Simulation summary

* Ba2NdMoO6 [P-1]: r²SCAN+U constant-volume heat capacity at 50 K 57 J/(mol K), constant-volume heat capacity at 100 K 118 J/(mol K), constant-volume heat capacity at 200 K 182 J/(mol K), constant-volume heat capacity at 298 K 210 J/(mol K), constant-volume heat capacity at 600 K 238 J/(mol K), constant-volume heat capacity at 1000 K 245 J/(mol K)
* SrSn2As2 [R-3m]: r²SCAN+rVV10 constant-volume heat capacity at 50 K 55.5 J/(mol K), constant-volume heat capacity at 100 K 97.0 J/(mol K), constant-volume heat capacity at 200 K 116.5 J/(mol K), constant-volume heat capacity at 298 K 121.0 J/(mol K), constant-volume heat capacity at 600 K 124.0 J/(mol K), constant-volume heat capacity at 1000 K 124.5 J/(mol K)
* molybdenum tribromide (MoBr3) [P63/mcm]: r²SCAN+U+rVV10 constant-volume heat capacity at 50 K 42.0 J/(mol K), constant-volume heat capacity at 100 K 72.0 J/(mol K), constant-volume heat capacity at 200 K 90.8 J/(mol K), constant-volume heat capacity at 298 K 95.6 J/(mol K), constant-volume heat capacity at 600 K 98.8 J/(mol K), constant-volume heat capacity at 1000 K 99.2 J/(mol K); vs expt.: MoBr3 (phase not stated): heat capacity = 105.4 J/(mol K) (298 K)
* C12H24CaCl2N6O7 [C2]: r²SCAN+rVV10 constant-volume heat capacity at 50 K 135 J/(mol K), constant-volume heat capacity at 100 K 250 J/(mol K), constant-volume heat capacity at 200 K 400 J/(mol K), constant-volume heat capacity at 298 K 525 J/(mol K), constant-volume heat capacity at 600 K 811 J/(mol K), constant-volume heat capacity at 1000 K 1004 J/(mol K)
* KPdZrF7 [Pnna]: r2SCAN meta-GGA constant-volume heat capacity at 50 K 56 J/(mol K), constant-volume heat capacity at 100 K 118 J/(mol K), constant-volume heat capacity at 200 K 186 J/(mol K), constant-volume heat capacity at 298 K 215 J/(mol K), constant-volume heat capacity at 600 K 240 J/(mol K), constant-volume heat capacity at 1000 K 246 J/(mol K)
* KAlSiO4 [P31c]: r2SCAN meta-GGA constant-volume heat capacity at 50 K 24.5 J/(mol K), constant-volume heat capacity at 100 K 54.6 J/(mol K), constant-volume heat capacity at 200 K 93.1 J/(mol K), constant-volume heat capacity at 298 K 117.6 J/(mol K), constant-volume heat capacity at 600 K 152.6 J/(mol K), constant-volume heat capacity at 1000 K 165.9 J/(mol K); vs expt.: KAlSiO4 (kaliophilite): heat capacity = 119.8 J/(mol K) (298 K)
* Cu2HgGeSe3S [Cm]: r2SCAN meta-GGA constant-volume heat capacity at 50 K 76.0 J/(mol K), constant-volume heat capacity at 100 K 135.2 J/(mol K), constant-volume heat capacity at 200 K 177.6 J/(mol K), constant-volume heat capacity at 298 K 188.8 J/(mol K), constant-volume heat capacity at 600 K 196.8 J/(mol K), constant-volume heat capacity at 1000 K 198.4 J/(mol K)
* SrCd2Sb2 [P-3m1]: r²SCAN+rVV10 constant-volume heat capacity at 50 K 68.0 J/(mol K), constant-volume heat capacity at 100 K 104.0 J/(mol K), constant-volume heat capacity at 200 K 119.0 J/(mol K), constant-volume heat capacity at 298 K 122.0 J/(mol K), constant-volume heat capacity at 600 K 124.0 J/(mol K), constant-volume heat capacity at 1000 K 124.5 J/(mol K)
* ZnAl2TeSe3 [P1]: r²SCAN+rVV10 constant-volume heat capacity at 50 K 55.3 J/(mol K), constant-volume heat capacity at 100 K 103.6 J/(mol K), constant-volume heat capacity at 200 K 146.3 J/(mol K), constant-volume heat capacity at 298 K 160.3 J/(mol K), constant-volume heat capacity at 600 K 170.8 J/(mol K), constant-volume heat capacity at 1000 K 172.9 J/(mol K)
* Cu2OCl2 [Fddd]: r2SCAN meta-GGA constant-volume heat capacity at 50 K 30.0 J/(mol K), constant-volume heat capacity at 100 K 62.5 J/(mol K), constant-volume heat capacity at 200 K 95.5 J/(mol K), constant-volume heat capacity at 298 K 109.0 J/(mol K), constant-volume heat capacity at 600 K 120.0 J/(mol K), constant-volume heat capacity at 1000 K 123.0 J/(mol K); vs expt.: heat capacity = 116.8 J/(mol K) (298 K)
* RbDy2CuSe4 [Cmcm]: r²SCAN+rVV10 constant-volume heat capacity at 50 K 86.4 J/(mol K), constant-volume heat capacity at 100 K 152.0 J/(mol K), constant-volume heat capacity at 200 K 185.6 J/(mol K), constant-volume heat capacity at 298 K 192.8 J/(mol K), constant-volume heat capacity at 600 K 197.6 J/(mol K), constant-volume heat capacity at 1000 K 199.2 J/(mol K)
* Ag2MgSiTe4 [I-42m]: r²SCAN+rVV10 constant-volume heat capacity at 50 K 91.2 J/(mol K), constant-volume heat capacity at 100 K 142.4 J/(mol K), constant-volume heat capacity at 200 K 178.4 J/(mol K), constant-volume heat capacity at 298 K 189.6 J/(mol K), constant-volume heat capacity at 600 K 196.8 J/(mol K), constant-volume heat capacity at 1000 K 198.4 J/(mol K)
* DyPS4 [I41/acd]: r2SCAN meta-GGA constant-volume heat capacity at 50 K 36.0 J/(mol K), constant-volume heat capacity at 100 K 74.4 J/(mol K), constant-volume heat capacity at 200 K 112.2 J/(mol K), constant-volume heat capacity at 298 K 128.4 J/(mol K), constant-volume heat capacity at 600 K 143.4 J/(mol K), constant-volume heat capacity at 1000 K 147.6 J/(mol K)
* LaCeN2 [R-3m]: r2SCAN meta-GGA constant-volume heat capacity at 50 K 21.2 J/(mol K), constant-volume heat capacity at 100 K 53.2 J/(mol K), constant-volume heat capacity at 200 K 82.4 J/(mol K), constant-volume heat capacity at 298 K 91.2 J/(mol K), constant-volume heat capacity at 600 K 97.6 J/(mol K), constant-volume heat capacity at 1000 K 98.8 J/(mol K)
* CaIrTeO6 [P-31c]: r2SCAN meta-GGA constant-volume heat capacity at 50 K 23.4 J/(mol K), constant-volume heat capacity at 100 K 63.9 J/(mol K), constant-volume heat capacity at 200 K 128.7 J/(mol K), constant-volume heat capacity at 298 K 166.5 J/(mol K), constant-volume heat capacity at 600 K 206.1 J/(mol K), constant-volume heat capacity at 1000 K 217.8 J/(mol K)
* Ca2AuAs [Fm-3m]: r2SCAN meta-GGA constant-volume heat capacity at 50 K 46.4 J/(mol K), constant-volume heat capacity at 100 K 76.8 J/(mol K), constant-volume heat capacity at 200 K 92.8 J/(mol K), constant-volume heat capacity at 298 K 96.4 J/(mol K), constant-volume heat capacity at 600 K 98.8 J/(mol K), constant-volume heat capacity at 1000 K 99.6 J/(mol K)